{"formula": "Cs4U3Mo3O20 (P1, 30 atoms per cell, diffraction)", "source": "measured", "unit cell volume [Å³]": 562.8}
{"formula": "Nd2Te3 (Pnma, 20 atoms per cell, 153 K, diffraction)", "source": "measured", "unit cell volume [Å³]": 634.5}